DFT results

Crystal  Space group  Case  Method  Result  observed
Ba3In2O5Cl2  I4/mmm  -  DFT-PBE  magnetic moment 0.00 μB/atom  -
AgMgPdSn  F-43m  fixed LiMgPdSn cell  DFT (LDA)  density of electronic states g(E) within roughly 0.2 eV on either side of the Fermi level 0.237 states/eV per atom; average band velocity magnitude at E_F 11.49 10⁵ m/s  -
La2AsP  P4/mmm  -  DFT (LDA)  atomic volume 27.1 Å³ per atom  -
LiSi6As3  Cc  -  DFT (r2SCAN)  atomic volume 20.8 Å³ per atom  -
Ca2CuFeN2  P4_2/mcm  -  hybrid DFT (HSE06)  maximum atomic magnetic moment μ_max 2.56 Bohr magnetons; magnetisation μ_0M 0.37 T; min(E_non-FM) − E_FM 18 meV per magnetic atom  -
LuCu2ScO4  P-3m1  -  r2SCANh  formation energy per atom -2.61 eV/atom  -
V3Fe3BeB2  P-62m  -  DFT-PBE  magnetic moment 0.04 μB/atom  -
Sr2PbO3  Imm2  -  r2SCAN+rVV10  magnetic moment 0.00 μB/atom  -
BaThP2  R-3m  -  hybrid DFT (HSE06)  formation energy per atom -1.54 eV/atom  -
Li2MgMn3N3  P2_1/m  -  DFT (r2SCAN)  atomic volume 10.8 Å³ per atom  -
Ti5AlC3H  R3m  -  DFT (r2SCAN)  formation energy per atom -0.81 eV/atom  -
Gd2NH2  P-3m1  -  DFT (r2SCAN)  maximum atomic magnetic moment μ_max 6.90 Bohr magnetons; magnetisation μ_0M 0.00 T; absolute spin polarisation at the Fermi level 0.0 %; min(E_non-FM) − E_FM -1 meV per magnetic atom  -
zinc-blende AlAs  F-43m  uniaxial strain ∥ [001]: +1%  GW (G₀W₀@PBE)  calculated minimum direct energy gap 2.907 eV  unstrained AlAs (F-43m): smallest direct gap 2.9 eV (300 K)
KInO2  I-42d  -  DFT (r2SCAN)  formation energy per atom -1.71 eV/atom  -
V2O5  Cmcm  -  r2SCAN+rVV10  atomic volume 13.7 Å³ per atom  V2O5 (Pmmn): volume 12.65 Å³/atom (diffraction)
hcp Re  P63/mmc  +1.2% biaxial strain in the (0001) plane  DFT-PBEsol  lowest zone-center optical phonon frequency (negative if imaginary) 96.45 1/cm; e-ph resistivity at room temperature (I ∥ ab) 18.67 micro-ohm cm; e-ph resistivity at room temperature (I ∥ c) 12.95 micro-ohm cm; dimensionless electron–phonon coupling λ_el-ph 0.793; electronic mean free path ℓ at room temperature 4.251 nm  unstrained Re (P63/mmc): electron–phonon coupling constant 0.46 (by McMillan's formula); unstrained Re (hcp, P63/mmc): resistivity 21.02 μΩ cm (single crystal, in the basal plane, 300 K), resistivity 17.63 μΩ cm (single crystal, along c, 300 K)